{"compound": "orthorhombic RbLiBeF4", "space_group": "Pna2_1", "method": "DFT-r2SCAN", "calculated VBM–CBM gap [eV]": 7.8}
{"compound": "betaII-lithium iron orthosilicate", "method": "r2SCAN+U", "calculated VBM–CBM gap [eV]": 3.1}
{"compound": "orthorhombic ZrGeTe3Se", "space_group": "Pnma", "method": "DFT-HSE06", "calculated VBM–CBM gap [eV]": 1.1}
{"compound": "cubic lithium sulphide", "method": "GW (G0W0@PBE)", "calculated VBM–CBM gap [eV]": 5.0}
{"compound": "rhombohedral Na5AuSb2", "space_group": "R-3m", "method": "r2SCAN+rVV10", "calculated VBM–CBM gap [eV]": 0.5}
{"compound": "Na2(ClO4)2·H2O", "space_group": "C2/c", "method": "an optimally tuned hybrid", "calculated VBM–CBM gap [eV]": 10.9}
{"compound": "tetragonal Li2CN2 (lithium carbodiimide)", "space_group": "I4/mmm", "system": "3 GPa", "method": "PBE0", "calculated VBM–CBM gap [eV]": 5.7}
{"compound": "rhombohedral LiGeBr3", "space_group": "R-3", "method": "DFT-HSE06", "calculated VBM–CBM gap [eV]": 3.8}
{"compound": "monoclinic Cu2ZnGa2Te5", "space_group": "C2", "method": "DFT-HSE06", "calculated VBM–CBM gap [eV]": 1.4}
{"compound": "RbYS2", "space_group": "R-3m", "measured": "RbYS2 (R-3m): optical gap 4.04 eV (at room temperature, from photoluminescence excitation spectra, on an Eu-doped single crystal)", "method": "LDA (VWN)", "calculated VBM–CBM gap [eV]": 2.1}
{"compound": "cubic Sn4Te3Se", "space_group": "Pm-3m", "method": "DFT-HSE06", "remark": "doubtful: the step to a band edge, which was taken from another method's bands, may not hold here", "calculated VBM–CBM gap [eV]": 0.0}
{"compound": "cubic HfPd", "space_group": "Pm-3m", "method": "DFT-r2SCAN", "calculated VBM–CBM gap [eV]": 0.0}
{"compound": "Li9Pd2O4F5", "space_group": "Immm", "method": "DFT-HSE06", "calculated VBM–CBM gap [eV]": 3.8}
{"compound": "tetragonal La2Ni2O5", "space_group": "P4/mmm", "method": "DFT-r2SCAN", "calculated VBM–CBM gap [eV]": 0.3}
{"compound": "orthorhombic NaB(OH)4 (sodium tetrahydroxoborate)", "space_group": "P2_12_12_1", "method": "an optimally tuned hybrid", "calculated VBM–CBM gap [eV]": 9.4}
{"compound": "rhombohedral SrSn2As2", "space_group": "R-3m", "method": "DFT-HSE06", "calculated VBM–CBM gap [eV]": 0.1}
{"compound": "cubic disodium sulfide", "system": "+2% (001) biaxial strain, out-of-plane dimension fixed", "method": "GW (G0W0@PBE)", "calculated VBM–CBM gap [eV]": 4.0}
{"compound": "rhombohedral NaPb", "space_group": "R-3m", "method": "DFT-r2SCAN", "calculated VBM–CBM gap [eV]": 0.0}
{"compound": "trigonal BaGaSnH", "space_group": "P3m1", "method": "HSE06@PBE", "remark": "doubtful: the step to a band edge, which was taken from another method's bands, may not hold here", "calculated VBM–CBM gap [eV]": 0.7}
{"compound": "tetragonal TaCo2Al", "space_group": "P4/mmm", "system": "lattice parameters set to TaRu2Al values", "method": "AM05", "calculated VBM–CBM gap [eV]": 0.0}
{"compound": "Cd3GaSb3", "space_group": "P212121", "method": "r2SCAN+rVV10", "calculated VBM–CBM gap [eV]": 0.2}
{"compound": "tetragonal NbW2", "space_group": "I4/mmm", "method": "DFT-PBEsol", "calculated VBM–CBM gap [eV]": 0.0}
{"compound": "hexagonal RbAgC2", "space_group": "P-6m2", "method": "DD-RSH-CAM with spin-orbit coupling", "calculated VBM–CBM gap [eV]": 5.9}
{"compound": "cubic CaLa3Sb4", "space_group": "Pm-3m", "method": "DFT-r2SCAN", "calculated VBM–CBM gap [eV]": 0.0}
{"compound": "tetragonal Sr2InTaO6", "space_group": "I4/m", "system": "lattice parameters set to Sr2GaTaO6 values", "measured": "unstrained Sr2InTaO6 (P21/c): band gap 3.84 eV (powder, diffuse reflectance)", "method": "HSE06@PBE", "calculated VBM–CBM gap [eV]": 6.6}
{"compound": "orthorhombic LaCo5", "space_group": "Cmmm", "method": "DFT-r2SCAN", "calculated VBM–CBM gap [eV]": 0.0}
{"compound": "trigonal Rb3BrF", "space_group": "P3m1", "method": "optB86b-vdW", "calculated VBM–CBM gap [eV]": 0.0}
{"compound": "monoclinic Y2TaReN6", "space_group": "Pc", "method": "DFT-HSE06", "calculated VBM–CBM gap [eV]": 1.7}
{"compound": "WMo2ReSe8", "space_group": "Pmm2", "method": "PBEsol+SOC", "calculated VBM–CBM gap [eV]": 0.0}
{"compound": "cubic perovskite potassium magnesium trifluoride", "method": "DFT (LDA)", "calculated VBM–CBM gap [eV]": 7.4}
{"compound": "AgNbSe2", "space_group": "P63mc", "method": "DFT-HSE06", "calculated VBM–CBM gap [eV]": 0.2}
{"compound": "Tl2PbGeI6", "space_group": "R3", "method": "DFT-HSE06", "calculated VBM–CBM gap [eV]": 2.0}